DFT results

crystal & space group & system & measured & theory & remark & result \\
\hline
LaOSe & I41/acd & (114) surface & - & r²SCAN & may be polar & surface energy 0.7 J/m² \\
Sc4RhPd2Zn & #166 & - & - & r²SCAN & - & shear modulus 43.6 GPa; Young's modulus 116 GPa; Poisson ratio 0.33; density 6.58 g/cm³; hydrostatic bulk modulus 114 GPa; universal anisotropy index 0.02 \\
MgZnSi2P4(1 0 3) slab & #82 & - & - & r2SCAN+rVV10 & may be polar & surface energy 1.2 J/m² \\
Ni-diopside (CaNiSi2O6) & - & - & bulk modulus 124 GPa (single crystal, single-crystal X-ray P-V data to 7.76 GPa) & r2SCAN+U & - & shear modulus 69.7 GPa; Young's modulus 176 GPa; Poisson ratio 0.26; density 3.81 g/cm³; hydrostatic bulk modulus 121 GPa; universal anisotropy index 0.38 \\
C9H12INO3 & P21 & - & - & r2SCAN+rVV10 & - & quadrupole coupling size (I) 1756 MHz; highest NQR line (I) 526 MHz \\
AlGaAs2(001) (P-4m2) [zincblende (100)]/PbTiO3(100) (P4mm) heterojunction & - & - & - & r2SCAN+rVV10 with HSE06 band edges & - & valence offset (film less substrate) 1.50 eV; conduction offset (film less substrate) 0.391 eV \\
CaAs2O6 & P-31m & - & - & PBEsol, with HSE06's band energies & - & acoustic phonons' share of the electrons' resistance, to the nearest 5% 5 %; momentum relaxation time of electrons 23 fs; electron mobility from full matrix elements, along the best axis 99 cm²/(V s); size of the Seebeck coefficient with 10¹⁸ electrons per cm³, by that model 350 μV/K; electrons' density-of-states mass on HSE06's bands 0.47 mₑ; electron mobility in the basal plane, where the crystal is tetragonal, trigonal or hexagonal 99 cm²/(V s) \\
TiCrSi4C6 & #25 & - & - & r2SCAN+SOC & - & magnetic moment 0.2 μB per atom \\
TaOIBrCl & #12 & - & - & r2SCAN+rVV10 & - & energy above hull 5 meV/atom; cohesive energy 4.75 eV/atom; density 5.49 g/cm³; formation energy with spin-orbit coupling -1.657 eV/atom \\
C3BiH9 & P-1 & - & - & r2SCAN+rVV10 shifted to the HSE06 gap & - & onset of direct absorption at 1 per μm 4.58 eV; computed onset above band gap 0.05 eV; onset of direct absorption at 10 per μm 4.80 eV; direct absorption at 589 nm 0.00 per μm; efficiency of an ideal solar cell 0.5 μm thick by direct absorption 0.0 % \\
PdAs2 & #15 & - & - & r²SCAN & - & computed band gap 0.5 eV \\
ThCoGeN & #129 & - & - & HSE06 & - & computed band gap 0.0 eV \\
Fe15Pd & Pm-3m & - & - & r²SCAN & - & colour CIELAB (L*) 78; colour CIELAB (a*) 0.00; colour CIELAB (b*) 4; colour CIELAB (C*) 4 \\
a-Ge0.36Se0.32Te0.32 & - & - & - & r2SCAN with HSE06's shift & a learned potential made the glass; this method failed a lab check: Tauc gap, between like materials & computed Tauc gap 0.845 eV \\
ordered Sb2Se1.5S1.5 & #26 & fluorine dopant on a selenium site (F_Se), 2a (0, 0.05, 0.69) & - & r2SCAN+rVV10 with HSE06 band edges & - & transition level above valence band (+1/-1) 1.28 eV; transition level below conduction band (+1/-1) 0.22 eV \\
Sc2Te3 & #12 & - & - & r2SCAN + spin-orbit coupling & The undoped crystal's own electrons and holes change the coefficient by 10 μV/K or more up to 10¹⁹ per cm³ at 300 K, up to 10²⁰ at 600 K and up to 10²⁰ at 900 K, and the second set's often at heavier doping and lower temperature too. Those values, of which some even have their sign reversed, hang on the overlap, and on giving electrons and holes the same relaxation time. r2SCAN can close a real gap. HSE06 gives these bands a gap of 0.22 eV & undoped Seebeck coefficient (300 K) -19 μV/K; undoped Seebeck coefficient (600 K) -17 μV/K; undoped Seebeck coefficient (900 K) -14 μV/K \\